Simulation summary

PZT 50/50 (space group Cm), CB electrons by r2SCAN + SOC => thermoelectric power at 600 K and a carrier density of 1e+18 cm⁻³ -653 μV/K, thermoelectric power at 600 K and a carrier density of 1e+19 cm⁻³ -456 μV/K, thermoelectric power at 600 K and a carrier density of 1e+20 cm⁻³ -269 μV/K, thermoelectric power at 600 K and a carrier density of 1e+21 cm⁻³ -130 μV/K
MnS(100) on top of SnO2(100) by r2SCAN+rVV10 => interface separation energy 0.576 J m-2, minimum atom–atom distance between film and substrate 2.11 angstrom, potential step due to the interface dipole -0.956 eV
VCaNaO4 (space group Cmcm) by r2SCAN meta-GGA => F_vib(50 K) 66 meV/atom, F_vib(100 K) 64 meV/atom, F_vib(200 K) 53 meV/atom, F_vib(298 K) 35 meV/atom, F_vib(600 K) -58 meV/atom, F_vib(1000 K) -237 meV/atom
Ga2Bi2Cs2O7 (space group P-3m1) by r2SCAN + SOC => spin splitting of the valence band 0.00 meV, linear-in-k valence-band spin-splitting parameter 0.00 eV Å, conduction-band spin splitting Δ_c 0.00 meV, spin-splitting parameter α of the conduction band 0.00 eV Å
Zr8NiPdGa2 (space group P422) by v2-sregTM => mean density of states in a window of roughly ±0.4 eV centred on E_F 1.194 states/eV per atom
OsCeSi (space group P4/nmm) by r2SCAN meta-GGA => average volume per atom 20.4 A^3/atom [expt.: volume 20.02 Å³/atom (diffraction)]
TaSi3CGe3 (space group P3m1) by PET-OMAD-S (machine-learned potential) => formation energy 0.19 eV/atom
Sr2Au2Sb (space group Immm) by r2SCAN+rVV10 => Sr-4d N(E_F) per eV per Sr atom 0.45, Au-5d N(E_F) per eV per Au atom 0.048, Sb-5s N(E_F) per eV per Sb atom 0.061, Sb-5p N(E_F) per eV per Sb atom 0.29